Calculated properties

## V₂Se₃ (C2/c)
r2SCAN results
V/N: 20.4 Å³ per atom

## Au₂Y₃La₂ (C2/m)
r2SCAN results
V/N: 29.8 Å³ per atom

## layered perovskite Ti₂La₂O₇ (P2₁)
PBE results
V/N: 13.0 Å³ per atom
experiment: volume 12.65 Å³/atom (diffraction)

## InGaPSb (Pmm2)
PBEsol results
V/N: 26.8 Å³ per atom

## WTiSe3Te (P3m1)
r2SCAN+D3(BJ) results
V/N: 22.3 Å³ per atom

## Nb4Rh4Ga2BiSb (I-4)
r2SCAN results
V/N: 18.9 Å³ per atom

## PtSnHf₂S₈ (P3m1)
rVV10 results
V/N: 22.1 Å³ per atom

## Y3C (R-3m)
PBEsol results
V/N: 24.6 Å³ per atom

## Ag2Al13 (P-1)
r2SCAN results
V/N: 16.2 Å³ per atom

## AgCmTe₂ (P4̄2₁m)
r2SCAN+rVV10 results
V/N: 30.4 Å³ per atom

## ilmenite-type TiZnO₃ (R3̄), +2% biaxial strain in the (0001) plane
HSE06 results
V/N: 10.6 Å³ per atom

## BaCuGe (P-6m2)
r2SCAN results
V/N: 26.0 Å³ per atom

## K3PaGe2Te6 (C2/m)
r2SCAN+rVV10 results
V/N: 33.9 Å³ per atom

## 2H-AlCuO₂ (P6₃/mmc)
HSE06 results
V/N: 10.0 Å³ per atom
experiment: volume 9.99 Å³/atom (diffraction)

## Pd₂Fe₅Mn (Pmmm)
PBEsol results
V/N: 12.6 Å³ per atom

## MgAl10O16 (R3m), -1.6% uniaxial strain along [1-100]
r2SCAN results
V/N: 9.2 Å³ per atom

## La2InO2 (I4/mmm)
HSEsol results
V/N: 23.9 Å³ per atom

## Ba₅Sb₂Te (Cmcm)
r2SCAN+rVV10 results
V/N: 41.8 Å³ per atom

## CuRh₂Hf₃ (P4/mmm)
MS-PBEl results
V/N: 16.9 Å³ per atom

## HfNiP (P-6m2)
r2SCAN results
V/N: 14.3 Å³ per atom

## Eu3BiO7 (P-1)
r2SCAN results
V/N: 14.5 Å³ per atom

## Cu₂Ir₄B₃ (Amm2)
r2SCAN results
V/N: 11.2 Å³ per atom

## USi3 (Pm-3m)
r2SCAN results
V/N: 16.3 Å³ per atom
experiment: volume 16.36 Å³/atom (diffraction)

## Ga₈Ir₃Lu₃ (Immm)
r2SCAN results
V/N: 17.4 Å³ per atom